Calculated properties

orthorhombic ClKO4 / r²SCAN / vibrational entropy (50 K) 23.4 J/(mol K) / vibrational entropy (100 K) 60.6 J/(mol K) / vibrational entropy (200 K) 111.6 J/(mol K) / vibrational entropy (298 K) 148.8 J/(mol K) / vibrational entropy (600 K) 230.4 J/(mol K) / vibrational entropy (1000 K) 300.0 J/(mol K) [measured: standard entropy 151 J/(mol K) (298.15 K, evaluated compilation)]
orthorhombic lanthanum manganese nitride La2MnN3 (Immm) / r²SCAN / vibrational entropy (50 K) 9.6 J/(mol K) / vibrational entropy (100 K) 38.4 J/(mol K) / vibrational entropy (200 K) 97.8 J/(mol K) / vibrational entropy (298 K) 144.6 J/(mol K) / vibrational entropy (600 K) 240.0 J/(mol K) / vibrational entropy (1000 K) 313.8 J/(mol K)
monoclinic CrPS3Te (C2/m) / r2SCAN+rVV10 / vibrational entropy (50 K) 19.2 J/(mol K) / vibrational entropy (100 K) 55.8 J/(mol K) / vibrational entropy (200 K) 120.6 J/(mol K) / vibrational entropy (298 K) 169.8 J/(mol K) / vibrational entropy (600 K) 266.4 J/(mol K) / vibrational entropy (1000 K) 340.8 J/(mol K)
stannite-type CdCu2SiTe4 / r2SCAN+rVV10 / vibrational entropy (50 K) 56.0 J/(mol K) / vibrational entropy (100 K) 135.2 J/(mol K) / vibrational entropy (200 K) 248.0 J/(mol K) / vibrational entropy (298 K) 322.4 J/(mol K) / vibrational entropy (600 K) 457.6 J/(mol K) / vibrational entropy (1000 K) 559.2 J/(mol K)
LiLaS2 (P21/c) / r²SCAN / vibrational entropy (50 K) 10.0 J/(mol K) / vibrational entropy (100 K) 35.2 J/(mol K) / vibrational entropy (200 K) 82.4 J/(mol K) / vibrational entropy (298 K) 116.4 J/(mol K) / vibrational entropy (600 K) 182.4 J/(mol K) / vibrational entropy (1000 K) 232.4 J/(mol K)
Ca4SiN4 (P21/c) / r²SCAN / vibrational entropy (50 K) 7.2 J/(mol K) / vibrational entropy (100 K) 35.1 J/(mol K) / vibrational entropy (200 K) 106.2 J/(mol K) / vibrational entropy (298 K) 168.3 J/(mol K) / vibrational entropy (600 K) 303.3 J/(mol K) / vibrational entropy (1000 K) 412.2 J/(mol K)
triclinic lanthanum bismuth oxide La4Bi2O9 (P1) / r²SCAN / vibrational entropy (50 K) 51 J/(mol K) / vibrational entropy (100 K) 141 J/(mol K) / vibrational entropy (200 K) 298 J/(mol K) / vibrational entropy (298 K) 418 J/(mol K) / vibrational entropy (600 K) 658 J/(mol K) / vibrational entropy (1000 K) 846 J/(mol K)
triclinic strontium palladium vanadium oxide SrPdVO5 (P-1) / r²SCAN / vibrational entropy (50 K) 12.0 J/(mol K) / vibrational entropy (100 K) 45.6 J/(mol K) / vibrational entropy (200 K) 114.4 J/(mol K) / vibrational entropy (298 K) 170.4 J/(mol K) / vibrational entropy (600 K) 289.6 J/(mol K) / vibrational entropy (1000 K) 385.6 J/(mol K)